Formula & Symmetry & System & experimental value & Functional & Remark & Result \\
\hline
hexagonal Au$_2$Nb & P6/mmm & - & - & r2SCAN+SOC & - & mean density of states in a window of roughly ±0.4 eV centred on E$_F$ 0.332 states/eV per atom \\
Ru2O5 & C2/c & (20-1) surface & - & RPBE & - & adsorption energy of atomic oxygen at the GGA-RPBE level 2.40 eV \\
C26H16N4O4 & P-1 & - & - & r2SCAN+rVV10 & - & hole effective mass m$_h$* at 26° to the [11$\bar{1}$] axis 4.9 m_e; effective hole mass along a direction 26 degrees from the crystallographic b axis 6.3 m_e; hole effective mass m$_h$* at 19° to the [1$\bar{1}$1] axis 7.9 m_e \\
La(0001) [P6$_3$/mmc] on top of Bi$_2$Te$_3$(0001) [R$\bar{3}$m] & - & - & - & r2SCAN+rVV10 & - & shortest film–substrate distance 3.04 Å \\
orthorhombic ZnPdY & Pnma & - & - & DFT (r2SCAN) & - & Y-4d N(E$_F$) per eV per Y atom 0.75; Pd-4d N(E$_F$) per eV per Pd atom 0.12; Zn-3d N(E$_F$) per eV per Zn atom 0.007 \\
orthorhombic MgCsSbTe$_3$ & Cmc2$_1$ & Mössbauer hyperfine parameters of 121Sb & - & r2SCAN+rVV10 & - & Sb Mössbauer isomer shift with respect to InSb -6.75 mm/s; signed quadrupole coupling constant (QCC) of Sb 0.72 mm/s; main component V$_{zz}$ of the EFG tensor at Sb -1.63 ×10²¹ V/m²; asymmetry parameter of the electric field gradient at Sb 0.66 \\
cubic NbCr & Pm$\bar{3}$m & - & - & DFT (r2SCAN) & - & average volume per atom 14.7 A^3/atom \\
orthorhombic Sn$_{12}$Pt$_{11}$Sr$_6$ & Ibam & - & - & DFT (r2SCAN) & - & calculated energy band gap 0.00 eV \\
Sr2Mg2As3 & C2/m & - & - & r2SCAN+rVV10 & - & mean Bader charge on strontium atoms 1.43 e; mean Bader charge on magnesium atoms 1.58 e; mean Bader charge on arsenic atoms -2.00 e \\
amorphous hafnium aluminum oxynitride (Hf$_{0.54}$Al$_{0.46}$O$_{0.708}$N$_{0.708}$) & - & - & - & r2SCAN+rVV10 & a learned potential made the glass; this method failed its lab check; its conductivities tend to be low & Allen-Feldman thermal conductivity at 100 K 0.348 W m-1 K-1; Allen-Feldman thermal conductivity at 150 K 0.500 W m-1 K-1; Allen-Feldman thermal conductivity at 200 K 0.624 W m-1 K-1; Allen-Feldman thermal conductivity at 250 K 0.720 W m-1 K-1; Allen-Feldman thermal conductivity at 400 K 0.885 W m-1 K-1; Allen-Feldman thermal conductivity at 500 K 0.939 W m-1 K-1 \\
cryolite-type VNa$_3$F$_6$ & - & - & - & hybrid DFT (HSE06) & - & optical permittivity ε$_{opt}$ 1.98; refraction index 1.41; optical anisotropy Δn 0.007; sub-bandgap reflectance 0.029; optical polarizability 7.25 Å³ per formula unit \\
triclinic AlPSeS$_3$ & P1 & at 600 K & - & DFT (r2SCAN) & - & κ$_{lat}$ (a axis) 2.7 W m-1 K-1; lattice thermal conductivity along the b axis 2.5 W m-1 K-1; LTC along the c-axis 3.0 W m-1 K-1 \\
monoclinic TiTaGe$_2$ & P2/m & - & - & r2SCAN+SOC & - & average volume per atom 16.3 A^3/atom \\
orthorhombic Ga$_2$SrBa$_2$Si$_2$ & Immm & - & - & DFT (r2SCAN) & metallic, and in good metals electrons carry most of the heat & Pugh's ductility index (B/G) 1.46; longitudinal acoustic velocity 4.00 km/s; transverse speed of sound 2.39 km/s; v$_m$ 2.65 km/s; θ$_{Debye}$ 256 K; minimum lattice thermal conductivity κ$_{min}$ 0.51 W m-1 K-1 \\
monoclinic IrPdTe$_4$ & P2/m & - & - & r2SCAN+rVV10 & - & nearest-neighbour bond length d(Ir–Te) 2.64 Å; nearest-neighbour bond length d(Pd–Te) 2.68 Å \\
monoclinic HfO$_2$ & P2$_1$/c & magnesium–lithium complex (Mg$_{\mathrm{Hf}}$–Li$_{\mathrm{i}}$) & - & DFT (r2SCAN) & the host may rearrange around Mg_Hf–Li_i(+1) & metastable transition level ε(+1/0) measured from the VBM 0.20 eV \\
monoclinic HoO$_2$H$_2$Cl & P2$_1$/m & - & - & hybrid DFT (HSE06) & 4f levels left out & calculated minimum direct band gap 6.23 eV \\
rhombohedral GaCuRh$_2$Sc$_4$ & R$\bar{3}$m & - & - & DFT (r2SCAN) & - & density of states at the Fermi energy 0.51 per eV per atom \\
Cd4ZnTe5 & R3m & (11-20) surface & - & the study of adsorption in HSE06+D4 (starting from r2SCAN+rVV10's structures) & - & E$_{ads}$(O) from HSE06+D4 1.91 eV; E$_{ads}$(S) from HSE06+D4 0.49 eV; difference in adsorption energies ΔE$_{ads}$(O) − ΔE$_{ads}$(S) from D4-corrected HSE06 1.42 eV \\
rhombohedral InBiO$_3$ & R$\bar{3}$ & - & InBiO3 (Pna21): volume = 13.99 Å³/atom (diffraction) & DFT (r2SCAN) & - & average volume per atom 14.3 A^3/atom \\
cubic ZrMg$_6$O$_8$ & Fm$\bar{3}$m & - & - & PBEsol+U+D3(BJ)-ATM & - & softest optical mode frequency at q = 0 (negative if unstable) 165.8 1/cm; ⟨ε$_∞$⟩ 3.447; orientationally averaged refractive index in the long-wavelength limit 1.857; optical birefringence (extraordinary minus ordinary) 0.000 \\
Mn2HF3 & P42/m & - & - & hybrid DFT (HSE06) & - & HSE06 Raman shift of the most intense line 1088 1/cm; HSE06 differential Raman cross section per unit volume of the most intense peak above 50 cm⁻¹ 53.2 10⁻⁹ per cm and steradian; HSE06-calculated total Raman efficiency S$_{tot}$ for shifts above 50 cm⁻¹ without LO lines 105.0 10⁻⁹ per cm and steradian; fraction of the total integrated Raman intensity in the strongest peak (HSE06) 51 %; maximum phonon frequency ω$_{max}$ at Γ (HSE06, no NAC) 1324 1/cm \\
tetragonal GaNi$_3$La$_2$Si$_4$ & P$\bar{4}$m2 & - & - & DFT (r2SCAN) & - & shear modulus G 68.1 GPa; Young's modulus 172 GPa; Poisson ratio (ν) 0.27; mass density 6.37 g/cm^3; incompressibility K 123 GPa; universal anisotropy 0.32 \\
orthorhombic ZnCuLa$_3$ & Cmcm & - & - & DFT (r2SCAN) & - & density of states at the Fermi energy 0.93 per eV per atom \\
Ba8Pt3Cu & R-3m & - & - & r2SCAN+rVV10 & - & R at λ = 450 nm 20 %; R at λ = 550 nm 48 %; R at λ = 633 nm 49 %; R at λ = 650 nm 51 % \\
trigonal Al$_3$Sr$_3$Ge$_2$SbO$_{14}$ & P321 & free carriers (electrons) & - & r2SCAN+SOC & - & Seebeck coefficient at 300 K and a carrier concentration of 1e+18 cm⁻³ -387 μV K⁻¹; Seebeck coefficient at 300 K and a carrier concentration of 1e+19 cm⁻³ -198 μV K⁻¹; Seebeck coefficient at 300 K and a carrier concentration of 1e+20 cm⁻³ -61 μV K⁻¹ \\
FrScO2 & Pna21 & - & - & DFT (r2SCAN) & - & average Bader volume per Fr atom 38.1 Å3; average Bader volume per Sc atom 10.0 Å3; average Bader volume per O atom 19.7 Å3 \\
ZnBe2Se3 & Cc & Al on Be's site, site 4a at 0.0 0.25 0.5, in the growth that favours it most & - & r2SCAN with HSE06 band edges & further charges may be stable & ΔE$_f$(q = +1) with the Fermi energy at the VBM -1.47 eV; ΔE$_f$(q = -1) with the Fermi energy at the VBM 4.71 eV; ΔE$_f$(q = -2) with the Fermi energy at the VBM 8.81 eV; ΔE$_f$(q = -3) with the Fermi energy at the VBM 12.43 eV \\
ZnNi$_4$ & - & (110)-cut slab, about 12 Å thick ({210} on the underlying cubic axes), with Cu for the outermost Ni & - & BEEF-vdW & - & vacuum work function 4.67 eV \\
triclinic C$_{20}$H$_{24}$N$_2$O$_6$S$_2$ & P$\bar{1}$ & - & - & r2SCAN+rVV10 & - & energy above the convex hull 187 meV/atom; cohesive energy E$_c$ 4.77 eV atom⁻¹; mass density 1.54 g/cm^3 \\
NaP3O8 & C2/m & - & - & r2SCAN shifted to the HSE06 gap & - & long-wavelength index of refraction 1.61; optical permittivity ε$_{opt}$ 2.61; refractive index at 589 nm 1.63; Δn(λ → ∞) 0.037; optical birefringence at 589 nm 0.038; V-number 83 \\
rhombohedral Pu$_3$InNa$_3$Se$_8$ & R$\bar{3}$m & - & - & r2SCAN+rVV10 & - & net magnetic moment μ 0.93 μ_B/atom \\